Computed values

Within DFT-r2SCAN, tetragonal BaPbCd<sub>2</sub>F<sub>8</sub> (I-4m2) is found to have a formation enthalpy of -2.89 eV per atom.

Within HSE06+D3, monoclinic gallium(III) chloride (C2/m) is found to have a formation enthalpy of -1.30 eV per atom. Measurements on it find a formation enthalpy of -525 kJ/mol (298 K, thermochemical tables).

orthorhombic BaTiSb<sub>2</sub> (Cmcm) was studied in PET-OMAD-S (machine-learned potential), where its formation enthalpy equals -0.65 eV per atom.

tetragonal Ca<sub>2</sub>IrCuC (P4/mmm) was studied in vdW-DF-cx, where its formation enthalpy equals -0.14 eV per atom.

Rb2LiSbCl6 (Fm-3m) was studied in r2SCAN+rVV10, where its formation enthalpy equals -1.81 eV per atom.

tetragonal Nb<sub>5</sub>VSn<sub>2</sub> (P-4m2) was studied in TM (remark: doubtful: it includes the strain energy of another functional's geometry), where its formation enthalpy equals -0.26 eV per atom.

Within DFT-r2SCAN, AmNi2GeP (I4mm) is found to have a formation enthalpy of -0.77 eV per atom.

hexagonal niobium monotelluride (P-6m2) was studied in DFT (LDA), where its formation enthalpy equals -0.22 eV per atom.

Within r2SCAN+rVV10, monoclinic C<sub>4</sub>H<sub>4</sub>BrN<sub>2</sub>NaO<sub>3</sub> (C2/c) is found to have a formation enthalpy of -0.76 eV per atom.

Within HSE06+D3, tetragonal Ba<sub>8</sub>Sb<sub>2</sub>Se<sub>5</sub> (I4/mmm) is found to have a formation enthalpy of -1.86 eV per atom.

Within DFT-r2SCAN, orthorhombic YMg<sub>2</sub>O<sub>3</sub> (Immm) is found to have a formation enthalpy of -2.76 eV per atom.

C15 NbCo<sub>2</sub> was studied in r2SCAN0, where its formation enthalpy equals -0.05 eV per atom. As measured, it has a formation enthalpy of -13.7 kcal/mol (298 K).

orthorhombic PbSn<sub>2</sub>HgTe<sub>4</sub> (Cmmm) was studied in DFT-HSE06 (remark: doubtful: it includes the strain energy of another functional's geometry), where its formation enthalpy equals -0.25 eV per atom.

Within DFT (LDA), orthorhombic KPH<sub>2</sub> (Imm2) (remark: doubtful: it includes the strain energy of another functional's geometry) is found to have a formation enthalpy of -0.32 eV per atom.

tetragonal La<sub>3</sub>MoN<sub>5</sub> (P4/ncc) (NSP calculation) was studied in DFT-r2SCAN, where its formation enthalpy equals -1.41 eV per atom.

Within r2SCAN+rVV10, a random solid solution of ZnSn<sub>0.125</sub>Si<sub>0.875</sub>As<sub>2</sub> (I-42d) is found to have a formation enthalpy of -0.26 eV per atom.

La2O2Te (I4/mmm) was studied in PBE0, where its formation enthalpy equals -3.22 eV per atom.

Within DFT-PBEsol, orthorhombic InGa<sub>2</sub>Sb<sub>3</sub> (Imm2) is found to have a formation enthalpy of -0.10 eV per atom.

orthorhombic Ti<sub>3</sub>NiN (Cmcm) was studied in DFT-r2SCAN, where its formation enthalpy equals -1.06 eV per atom.

orthorhombic Ta<sub>4</sub>V<sub>13</sub>Cr<sub>3</sub>B<sub>16</sub> (Pmmm) was studied in DFT-r2SCAN, where its formation enthalpy equals -0.75 eV per atom.

YSbTe4 (P4/nmm) was studied in r2SCAN+rVV10, where its formation enthalpy equals -0.71 eV per atom.

PbNd2Si2Se8 (C2/c) was studied in r2SCAN+rVV10, where its formation enthalpy equals -1.21 eV per atom.

Au3NbTe4 (Ima2) was studied in vdW-DF2 (remark: doubtful: it includes the strain energy of another functional's geometry), where its formation enthalpy equals 0.13 eV per atom.

Within DFT (LDA), trigonal Cd<sub>4</sub>HgZnSe<sub>6</sub> (P3m1) (remark: doubtful: it includes the strain energy of another functional's geometry) is found to have a formation enthalpy of -0.47 eV per atom.

Within DFT-r2SCAN, BeAlB (F-43m) is found to have a formation enthalpy of -0.09 eV per atom.

Within DFT-r2SCAN, monoclinic Sc<sub>2</sub>Fe<sub>2</sub>CP<sub>2</sub> (C2/m) is found to have a formation enthalpy of -0.83 eV per atom.

Within r2SCAN+rVV10, Sr4SbAt5 (C2/m) is found to have a formation enthalpy of -1.61 eV per atom.

Within PBE+D3, benitoite-type BaTiSi<sub>3</sub>O<sub>9</sub> is found to have a formation enthalpy of -2.98 eV per atom.

SrPtSn2Ge (I4mm) was studied in DFT-r2SCAN, where its formation enthalpy equals -0.65 eV per atom.

rhombohedral Na<sub>4</sub>SrSb<sub>2</sub> (R-3m) was studied in r2SCAN+rVV10, where its formation enthalpy equals -0.73 eV per atom.

Within DFT-PBEsol, orthorhombic RbBeCl<sub>3</sub> (Cmc2<sub>1</sub>) is found to have a formation enthalpy of -1.75 eV per atom.

tetragonal Pd<sub>2</sub>AgSn (P4/mmm) was studied in MACE-MPA-0 (machine-learned potential), where its formation enthalpy equals -0.35 eV per atom.